When ordered SrMo0.5W0.5O4 [No. 82] is calculated with HSE06@PBE, the calculated bandgap is 5.75 eV.
We ran GGA-PBE on Ta2SiO7 [No. 22] and found that its calculated bandgap is 2.97 eV.
We ran RPBE on GaInN2 [P3m1] and found that its calculated bandgap is 0.25 eV. Experimentally, In0.5Ga0.5N (alloy, wurtzite, P63mc) has a band gap of 1.75 eV (film, 295 K, optical absorption).
We ran HSE on α-titanium tribromide and found that its calculated bandgap is 2.56 eV.
We ran GGA-PBE on WMo2Rh6Zn [No. 11] and found that its calculated bandgap is 0.00 eV.
When ZnTe [F-43m] (at 4.5 GPa) is calculated with HSE06@PBE, the calculated bandgap is 2.63 eV. In the lab, ZnTe (F-43m) at ambient pressure shows a band gap of 2.2 eV (approximate).
When Ba5In4Te4S7 [No. 44] is calculated with DD-r2SCANH with spin-orbit coupling, the calculated bandgap is 2.47 eV. In the lab, it shows a band gap of 2.13 eV (optical absorption edge).
We ran DFT-LDA on an atomically thin sheet of MgPbO2 [No. 99] (1 layer) and found that its calculated bandgap is 2.62 eV.
When Li2PbZnO4 [No. 119] is calculated with HSE, the calculated bandgap is 2.09 eV.
When sulvanite copper niobium sulfide [No. 215] is calculated with HSE, the calculated bandgap is 2.61 eV.
When AcTeBr [No. 59] is calculated with HSE, the calculated bandgap is 2.83 eV.
We ran r2SCAN+SOC on TiTaC [No. 156] and found that its calculated bandgap is 0.00 eV.
We ran r²SCAN on Li4CuSbO5 [No. 12] and found that its calculated bandgap is 2.27 eV.
When Ca3AsBr3 [No. 221] is calculated with HSE, the calculated bandgap is 2.53 eV.
We ran r²SCAN on BaRu(CN)2 [P21/m] and found that its calculated bandgap is 0.00 eV.
We ran HSE on ordered NaI0.6Br0.4 [No. 71] and found that its calculated bandgap is 4.53 eV.
We ran HSE on wurtzite boron phosphide (+2% biaxial strain in the (0001) plane) and found that its calculated bandgap is 1.96 eV. In experiments on unstrained BP (F-43m), the band gap is 2.0 eV (298 K).
We ran r2SCAN+D3(BJ) on rock-salt sodium bromide [No. 225] and found that its calculated bandgap is 5.05 eV. Experiment gives it a band gap of 7.5 eV (NaCl structure, approximate value).
When LiCdP [No. 186] is calculated with HSE, the calculated bandgap is 1.15 eV. In the lab, LiCdP (half-Heusler, F-43m) shows a band gap of 1.3 eV.
When LiIr2Si [No. 225] is calculated with r²SCAN, the calculated bandgap is 0.00 eV.
When Lu3TaO4N2 [No. 1] is calculated with HSE, the calculated bandgap is 4.44 eV.
When lithium aluminum oxide [No. 186] is calculated with r2SCAN0, the calculated bandgap is 10.05 eV.
We ran r2SCAN+rVV10 on HgXe [No. 221] and found that its calculated bandgap is 3.55 eV.
We ran DD-r2SCANH with spin-orbit coupling on YBO3 [C2221] and found that its calculated bandgap is 7.75 eV.